DFT results

1. ScTa5 (Cmmm), at 1 GPa: HSEsol+SOC density of states within about 0.2 eV of the Fermi level 0.965 states/eV per atom
2. Si4CGe3 (Amm2), at 9 GPa: r²SCAN density of states within about 0.2 eV of the Fermi level 0.056 states/eV per atom
3. YbAl3 (ytterbium trialuminide), (311)-cut slab, about 8 Å thick, with Ga for the outermost Al: HSE06 density of states within about 0.2 eV of the Fermi level 0.377 states/eV per atom
4. AsMnRh (P63mc): r²SCAN density of states within about 0.2 eV of the Fermi level 0.373 states/eV per atom, spin polarisation near the Fermi level 18.94 %, largest spin moment on one atom 3.795 μB; vs measured: AsMnRh (P-62m): ordered moment 3.55 μB (for Mn, roughly, at 6 K, by neutron diffraction)
5. Mo3Ni (Cmmm): HSEsol density of states within about 0.2 eV of the Fermi level 0.634 states/eV per atom, mean Fermi velocity 5.732 10⁵ m/s
6. NbW (Cmm2): WC density of states within about 0.2 eV of the Fermi level 0.665 states/eV per atom
7. Co2AsTe2, sheet: r2SCAN+rVV10 density of states within about 0.2 eV of the Fermi level 0.445 states/eV per atom
8. Al3Hf3IrSi2 (P-62m): optB88-vdW density of states within about 0.2 eV of the Fermi level 0.723 states/eV per atom
9. Mn2Ni2PdPt (P4/mmm), at 6 GPa: r²SCAN density of states within about 0.2 eV of the Fermi level 0.551 states/eV per atom, spin polarisation near the Fermi level -43.21 %, largest spin moment on one atom 3.900 μB, orbital moment of the most magnetic element 0.010 μB
10. SrMgAg2Zn2 (P-3m1), (11-20) surface, 9.0 Å film: BEEF-vdW (remark: doubtful) density of states within about 0.2 eV of the Fermi level 0.525 states/eV per atom
11. Ni2Si2Zr (I4/mmm), -1.2% biaxial strain in the (001) plane: HSE06 density of states within about 0.2 eV of the Fermi level 0.380 states/eV per atom, energy relative to the unstrained cell 2.765 meV/atom, mean in-plane stress, positive in tension -2.930 GPa
12. AuNb2Pt (P4/mmm), on the lattice of Nb2PtNi: LDA (remark: doubtful) density of states within about 0.2 eV of the Fermi level 0.605 states/eV per atom, mean Fermi velocity 5.082 10⁵ m/s